{"formula": "Ca5Ga2Ge", "sg": "I4/mcm", "xc": "r2SCAN", "atomic volume [Å³/atom]": 28.3}
{"formula": "15R-silicon carbide", "case": "(11-20)-plane biaxial strain: +0.8%", "xc": "r²SCAN+D3(BJ)", "atomic volume [Å³/atom]": 10.4, "lab value": "unstrained SiC (P3m1): volume 10.35 Å³/atom (diffraction)"}
{"formula": "BaMg2Au", "sg": "Cmcm", "xc": "r2SCAN", "atomic volume [Å³/atom]": 28.5}
{"formula": "Ba4LaPd3O12", "sg": "C2/m", "xc": "r2SCAN", "atomic volume [Å³/atom]": 15.4}
{"formula": "ZrNiGe", "sg": "Pnma", "xc": "r2SCAN", "atomic volume [Å³/atom]": 15.5}
{"formula": "In2GaP3", "sg": "P-4m2", "xc": "PET-OMAD-S+D3(BJ) (machine-learned potential)", "atomic volume [Å³/atom]": 22.9}
{"formula": "NiAs-type scandium monotelluride", "sg": "P63/mmc", "xc": "MACE-MPA-0 (machine-learned potential)", "atomic volume [Å³/atom]": 25.6}
{"formula": "C2H4K2N8O2", "sg": "P21/c", "xc": "r²SCAN+rVV10", "atomic volume [Å³/atom]": 11.4}